Task: estimate the r2SCAN result for Fe$_4$Pt (I4/m).
Answer: total magnetic moment per atom 2.38 μB per atom

Q: What does HSE06+D3 give for chalcopyrite silver aluminum ditelluride?
A: The total magnetic moment per atom is 0.00 μB per atom.

Task: estimate the r²SCAN+U result for Eu$_2$VMoO$_6$ (P-1).
Answer: total magnetic moment per atom 0.00 μB per atom

Q: What does r²SCAN+rVV10 give for CsNpTe$_2$Cl (P2$_1$/m)?
A: The total magnetic moment per atom is 0.00 μB per atom.

Q: What does PBEsol give for BaZn$_2$Sb$_2$ (Pnma)?
A: The total magnetic moment per atom is 0.00 μB per atom.

Task: estimate the BEEF-vdW result for UPt$_2$Sn (P6$_3$/mmc) (biaxial ε$_∥$ = +0.8%, (0001) plane).
Answer: total magnetic moment per atom 0.58 μB per atom

Task: estimate the r2SCAN result for ThCr$_2$Si$_2$ (I4/mmm).
Answer: total magnetic moment per atom 0.00 μB per atom

Task: estimate the PBEsol+SOC result for MoIn2SbO8 (Cmmm).
Answer: total magnetic moment per atom 0.08 μB per atom

Task: estimate the r2SCAN result for the (100) surface of ErCo2Si2 (I4/mmm) (3.8 Å film).
Answer: total magnetic moment per atom 1.01 μB per atom

Q: What does r²SCAN+rVV10 give for C12H16N4NiO4S (C2/c)?
A: The total magnetic moment per atom is 0.05 μB per atom.

Measurements on unstrained FeCo2Ga (Fm-3m) find a saturation moment per atom of 1.3 μB (low temperature compared to Tc, SQUID magnetometry).
Q: What does r²SCAN+SOC give for Heusler FeCo$_2$Ga (-1.5% strain applied along the [111] axis)?
A: The total magnetic moment per atom is 1.28 μB per atom.

Measurements on USbTe (P4/nmm) find a saturation moment per atom of 0.6433 μB (2 K, vibrating-sample magnetometry).
Q: What does r²SCAN+rVV10 give for USbTe (P4/nmm)?
A: The total magnetic moment per atom is 0.91 μB per atom.

Q: What does r2SCAN give for La$_2$Mg$_6$Ag$_3$ (P-62m)?
A: The total magnetic moment per atom is 0.04 μB per atom.

Task: estimate the r²SCAN+rVV10 result for LiUBr$_2$Cl$_4$ (C2).
Answer: total magnetic moment per atom 0.00 μB per atom

Q: What does r2SCAN give for Cr$_2$Fe (P-1)?
A: The total magnetic moment per atom is 0.00 μB per atom.

Q: What does r2SCAN give for rubidium ferrate(VI) (Pnma)?
A: The total magnetic moment per atom is 0.00 μB per atom.

Q: What does r²SCAN+rVV10 give for thallium bismuth ditelluride (P6$_3$/mmc)?
A: The total magnetic moment per atom is 0.00 μB per atom.

Q: What does HSEsol give for MgSi$_2$O$_5$ (Ima2)?
A: The total magnetic moment per atom is 0.00 μB per atom.

Q: What does HSE06 give for Ca$_8$Sn$_{15}$GeO$_{40}$ (Cm)?
A: The total magnetic moment per atom is 0.00 μB per atom.

Q: What does PBEsol give for MgMnNi4Au2N2 (I4/mmm) (-3% biaxial strain in the (100) plane) (remark: not the ground state)?
A: The total magnetic moment per atom is 0.35 μB per atom.

Q: What does optB88-vdW+U give for VInPF$_6$ (P3)?
A: The total magnetic moment per atom is 0.33 μB per atom.

Q: What does r²SCAN+rVV10 give for AuTaSe (C2/m)?
A: The total magnetic moment per atom is 0.00 μB per atom.

Task: estimate the r2SCAN result for SrCa4Au2O8 (I4/mmm).
Answer: total magnetic moment per atom 0.00 μB per atom

Task: estimate the HSE06 result for NdGeBi (Cmcm).
Answer: total magnetic moment per atom 1.02 μB per atom

Q: What does r²SCAN+U+rVV10 give for Cu5AsBr12 (C2/m, no. 12)?
A: The total magnetic moment per atom is 0.00 μB per atom.

Task: estimate the r2SCAN result for MnCu$_4$ZnGa$_2$ (P4/mmm).
Answer: total magnetic moment per atom 0.46 μB per atom

Task: estimate the r2SCAN result for Zr$_3$Ti$_2$Ga$_3$ (P6$_3$/mcm) (remark: the magnetic order is undecided).
Answer: total magnetic moment per atom 0.22 μB per atom

Task: estimate the r2SCAN result for MnCuAu4 (P4/mmm).
Answer: total magnetic moment per atom 0.00 μB per atom

Task: estimate the r²SCAN+D4 result for LiB24N24 (P2/m).
Answer: total magnetic moment per atom 0.00 μB per atom

Task: estimate the r²SCAN+U result for Ca3ZnCoO6 (R-3c).
Answer: total magnetic moment per atom 0.00 μB per atom

Task: estimate the PBEsol result for VRhCoPd (Pmmm) (remark: doubtful).
Answer: total magnetic moment per atom 0.18 μB per atom

Q: What does PBEsol give for NpSi (P2$_1$/m) (biaxial ε$_∥$ = +1.5%, (100) plane)?
A: The total magnetic moment per atom is 0.00 μB per atom.